Calculated properties

Task: estimate the r2SCAN+rVV10 shifted to the HSE06 gap result for Ba2CrSe4 (barium chromium selenide) (Pnma).
Answer: refractive index at long wavelengths 2.78, electronic permittivity 7.74, refractive index at 589 nm 2.48, birefringence at long wavelengths 0.231, birefringence at 589 nm 0.202 and onset of direct absorption at 1 per μm 1.29 eV

Q: What does DFT-r2SCAN give for intermetallic TaAl4 (I4/m)?
A: The mean Bader charge (Ta) is -1.09 e and the mean Bader charge (Al) is 0.27 e.

Q: What does DFT-PBEsol give for the (010) facet of AuAlS2 (gold aluminum sulfide) (P2/c) (14.1 Å thick layer)?
A: The surface electron affinity is 4.2 eV.

Q: What does r2SCAN and r2SCAN+rVV10 give for AgAu2PS4 (I222)?
A: The refractive indices for light polarised (along a) is 2.751, the refractive indices for light polarised (along b) is 2.729 and the refractive indices for light polarised (along c) is 2.348.

Q: What does r2SCAN+rVV10 with HSE06 band edges give for Fm-3m ScS(100) on F-43m AlAs(100) (remark: this method failed a lab check: a barrier's change between two metals on one substrate)?
A: The electron barrier is 0.755 eV and the hole barrier is 1.22 eV.

Q: What does PET-OMat-S (machine-learned potential) give for intermetallic Mg2GdLi (I4/mmm) (remark: doubtful)?
A: The volume is 25 Å³ per atom.

Task: estimate the DFT-r2SCAN result for YSc3O6 (yttrium scandium oxide) (Ia-3).
Answer: nearest neighbours (Sc–O) 2.08 Å and nearest neighbours (Y–O) 2.24 Å

Task: estimate the r2SCAN+rVV10 result for ordered K2Sn0.5Si0.5Se3 (P1).
Answer: distance to the next valence band 0.02 eV

Task: estimate the DFT-r2SCAN result for intermetallic CaHf2Pd3 (P4/mmm).
Answer: interband ε2 (0.5 eV) 52, interband ε2 (0.75 eV) 33, interband ε2 (1 eV) 29, interband ε2 (1.25 eV) 16, interband ε2 (1.5 eV) 10 and interband ε2 (2 eV) 10

Q: What does an estimate of Ce³⁺'s light (PBEsol ΔSCF and a learned potential's force constants) give for CaAlBO4 (Pnma)?
A: The estimated Stokes shift of Ce³⁺ is 0.49 eV and the estimated width of each of Ce³⁺'s two emission bands at 300 K is 293 meV.

Task: estimate the DFT-r2SCAN result for Y3Zn2Al7 (R-3m).
Answer: field gradient Vzz (Zn) -2.41 ×10²¹ V/m², field gradient's asymmetry (Zn) 0.00, quadrupole coupling size (Zn) 7.12 MHz and highest NQR line (Zn) 2.13 MHz

Task: estimate the DFT-HSE06 result for double perovskite Sm2MgIrO6 (remark: 4f levels left out).
Answer: calculated least direct gap 1.52 eV

Task: estimate the DFT-r2SCAN result for CaFe2AsP (I4mm).
Answer: mean Bader basin volume (Ca) 14.0 Å³, mean Bader basin volume (Fe) 12.3 Å³, mean Bader basin volume (As) 25.4 Å³ and mean Bader basin volume (P) 22.9 Å³

Task: estimate the r2SCAN with HSE06 band edges result for substitutional lithium on the strontium site (Li_{Sr}) in SrZr4(AsO4)6 (R-3).
Answer: zero phonon line (electron capture at charge 0) 4.87 eV, relaxation energy (electron capture at charge 0) 1.64 eV, mean phonon energy (electron capture at charge 0) 62 meV, lower bound on the Huang Rhys factor (electron capture at charge 0) 26.4, classical barrier to nonradiative capture (electron capture at charge 0) 1.58 eV and emission peak if radiative (electron capture at charge 0) 3.23 eV

Task: estimate the r2SCAN+rVV10 shifted to the HSE06 gap result for Sr3Tm2UP6 (C2/m) (remark: 4f levels left out).
Answer: calculated onset above band gap 0.06 eV, onset of direct absorption at 10 per μm 1.78 eV, direct absorption at 589 nm 29 per μm and efficiency of an ideal solar cell 0.5 μm thick by direct absorption 30.8 %

Task: estimate the r2SCAN+U and HSE06 result for SrHfVO5 (C2/c).
Answer: static dielectric constant 25